First-principles data

Within PBE, Hf2O(BO3)2 [Immm] is found to have a ρ$_{calc}$ of 5.82 g/cm³, a decomposition energy ΔE$_{d}$ (compound minus competing phases) of 130 meV/atom and an atomization energy per atom of 7.13 eV per atom.

MnTi2O4 [I41/a] (double counting: following, kelvin: 600) was studied in PBEsol+DMFT at 600 K, paramagnetic, where its computed energy gap of the paramagnetic state from dynamical mean-field theory equals 0.0 eV and its largest PM-state long-lived site magnetic moment along one axis calculated with DMFT equals 4.8 Bohr magnetons.

Within r2SCAN, AuSb$_{8}$Te [R-3m] is found to have a bandwidth of hyperbolic dispersion of 0.00 eV, a C*$_{ab}$ of 0.00, a CIELAB lightness of 96, a CIE a* of 0.00, a colour coordinate b* of 0.00 and a lowest principal plasma energy of 7.31 eV.

Within PBE, α-quartz germanium dioxide is found to have an average volume per atom of 14.2 Å³/atom. Measurements on GeO2 (P3221) find a volume of 13.54 Å³/atom (298 K, diffraction).

Within PET-OMat-S+D3(BJ) (machine-learned potential), a chromium atom occupying a molybdenum lattice site in MoSSe [P-3m1] (ε$_{biaxial}$ = -3%, strain plane (0001) in the ordered-cell basis, doping level 1/8) is found to have an energy of substitution of 0.53 eV.

NiI2 [Pnnm] was studied in r²SCAN+rVV10, where its magnetic moment per atom equals 0.00 Bohr magnetons per atom.

Within LAK, SrGaSnH [P3m1] is found to have an average volume per atom of 23.5 Å³/atom. Experiment gives SrGaSnH (P3m1) a volume of 22.59 Å³/atom (diffraction).

Within r2SCAN, NaMnP [P4/nmm] is found to have a heat of formation of -0.71 eV per atom.

yttrium scandate [P3m1] was studied in PBEsol (remark: doubtful: it includes the strain energy of another functional's geometry), where its heat of formation equals -3.55 eV per atom.

Within r²SCAN+rVV10, Tl2S [P63/mmc] is found to have an average volume per atom of 30.5 Å³/atom. Measurements on Tl2S (R3) find a volume of 28.91 Å³/atom (diffraction).

Within r2SCAN, lithium permanganate [Cmcm] is found to have a ρ$_{calc}$ of 2.93 g/cm³ and an atomization energy per atom of 4.20 eV per atom.

Na2HgSnTe4 [I-42m, no. 121] was studied in r²SCAN+rVV10, where its average volume per atom equals 30.7 Å³/atom.